Computed values

We ran DFT (r2SCAN) on the rhodium gallium germanide Rh5Ga2Ge (Pbam) and found that its reflectance (λ = 450 nm) is 59 %, its reflectance (λ = 550 nm) is 62 %, its reflectance (λ = 633 nm) is 61 % and its reflectance (λ = 650 nm) is 61 %.

When the magnesium titanium oxide MgTi2O4 (P1) is calculated with r2SCAN+U, the distance between the nearest titanium and oxygen atoms is 1.95 Å and the distance between the nearest magnesium and oxygen atoms is 1.97 Å.

When a (111) slab of Sr3SiO5 (P4/ncc) is calculated with DFT (r2SCAN), the surface energy is 1.1 J/m^2.

When CO2-III (Cmce) (4 GPa) is calculated with DFT (LDA), the volume is 10 Å³ per atom. When CO2 (Pa-3) at ambient pressure is measured, the volume is 14.82 Å³/atom (150 K, diffraction).

We ran B3LYP on 2H-Si (biaxial ε∥ = -3%, (10-10) plane) (remark: doubtful: the step to a band edge, which was taken from another method's bands, may not hold here) and found that its theoretical bandgap is 1.1 eV. Measurements on unstrained Si (4-layer polytype, P63/mmc) find a band gap of 1.2 eV (optical transmission).

When CdZnGe2Sb4 (I-4) is calculated with DFT (LDA), the lowest ω_opt(Γ) (< 0 if imaginary) is 42.77 1/cm.

When the lithium yttrium tungsten oxide LiYW2O8 (P2/c) is calculated with DFT (r2SCAN), the principal component of the electric field gradient at the lithium site is 0.114 ×10²¹ V/m², the quadrupole asymmetry parameter for lithium is 0.80, the magnitude of CQ(Li) is 0.110 MHz, the Li NQR frequency ν_NQR (highest line) is 0.060 MHz, the principal component of the electric field gradient at the yttrium site is 6.48 ×10²¹ V/m² and the quadrupole asymmetry parameter for yttrium is 0.80.

When negative charge carriers (e⁻) in spinel MgRh2O4 (Fd-3m) is calculated with HSE06 with spin–orbit coupling, the thermopower S with 1e+18 carriers/cm³ at 600 K is -679 μV/K, the thermopower S with 1e+19 carriers/cm³ at 600 K is -481 μV/K, the thermopower S with 1e+20 carriers/cm³ at 600 K is -286 μV/K and the thermopower S with 1e+21 carriers/cm³ at 600 K is -116 μV/K.

We ran r2SCAN+rVV10 with HSE06 band edges on PbS(100) [Fm-3m] on a CdSnP2(100) [I-42d] substrate and found that its valence band discontinuity ΔEv (positive if higher in PbS) is 1.27 eV.

When the Ni-Rh-Co compound NiRh3Co4 (P4mm) (-2.25% [110] uniaxial strain) is calculated with DFT-PBEsol, the average lateral strain is 0.844 %.

We ran DFT (r2SCAN) on the strontium tin germanide SrSnGe (P3m1) and found that its product of resistivity and electron mean free path along the least favourable axis is 377 ×10⁻¹⁶ Ω m².

We ran MACE-MPA-0 (machine-learned potential) on Zr2Zn3Ga (Pmm2) and found that its Hill shear modulus is 69.83 GPa, its isotropic Young's modulus in the Voigt–Reuss–Hill (VRH) scheme is 169.0 GPa, its Poisson's ratio from the Hill-averaged bulk and shear moduli is 0.210, its aggregate compressional wave velocity VP is 5.166 km/s, its transverse elastic wave velocity in the polycrystal is 3.130 km/s and its ΘD (elastic) is 397.4 K.

When the potassium lead uranium selenide K3Pb2USe6 (C2/m) is calculated with hybrid DFT (HSE06), the theoretical bandgap is 1.9 eV.

We ran DFT (r2SCAN) on BaMnSO (P2_1/m) (biaxial ε∥ = -1%, (010) plane) and found that its net magnetization is 0.0 Bohr magnetons per atom.

We ran DFT (r2SCAN) on Ra2PtH6 (Cmce) and found that its Pt 5d orbital occupancy per atom is 9.1, its occupied Pt 5d band centre relative to the VBM is -2.01 eV, its H 1s orbital occupancy per atom is 1.5 and its occupied H 1s band centre relative to the VBM is -2.28 eV.

We ran r2SCAN with HSE06 band edges on the tin vacancy in cubic Mg2Sn (at the chemical potential limit most favorable to the defect) (remark: further charges may be stable) and found that its defect formation energy E^f for a mid-gap Fermi level is 2.27 eV.

When Ca5LaTl6 (Cmmm) is calculated with DFT (r2SCAN), the E_f is -0.5 eV per atom.

We ran r2SCAN+rVV10 on BaLaAlTe4 (P21/m) and found that its E_above_hull is 40 meV/atom, its atomization energy per atom is 4.36 eV per atom, its crystallographic density Dx is 5.45 g/cm^3 and its formation energy E_f calculated with spin–orbit coupling (SOC) is -1.461 eV per atom.

We ran DFT (r2SCAN) on Na3NpO4(OH)2 (Fdd2) and found that its bulk elastic modulus is 41 GPa.

When Ca2Mg(CO3)3 (P31c) is calculated with DFT (r2SCAN), the lattice vibrational free energy at 50 K is 104 meV/atom, the lattice vibrational free energy at 100 K is 103 meV/atom, the lattice vibrational free energy at 200 K is 95 meV/atom, the lattice vibrational free energy at 298 K is 81 meV/atom, the lattice vibrational free energy at 600 K is 8 meV/atom and the lattice vibrational free energy at 1000 K is -138 meV/atom.

When BaMn4FeGe2Sb (P4mm) is calculated with DFT (r2SCAN), the bulk elastic modulus is 60 GPa.

We ran r2SCAN+rVV10 on TiAl(110) [P4/mmm] on a Ba2NF(10-14) [R-3m] substrate (remark: this method failed a lab check: work of separation) and found that its work per unit area to separate the interface into two free surfaces is 1.63 J/m^2.

We ran DFT (r2SCAN) on Sc2RuAu (Fm-3m) and found that its interband part of Im ε(ω) at a photon energy of 0.5 eV is 57, its interband part of Im ε(ω) at a photon energy of 0.75 eV is 54, its interband part of Im ε(ω) at a photon energy of 1 eV is 30, its interband part of Im ε(ω) at a photon energy of 1.25 eV is 15, its interband part of Im ε(ω) at a photon energy of 1.5 eV is 10 and its interband part of Im ε(ω) at a photon energy of 2 eV is 9.4.

We ran DFT (r2SCAN) on CsGaH2 (Pnma) and found that its energy offset between the first and second valence bands is 0.09 eV.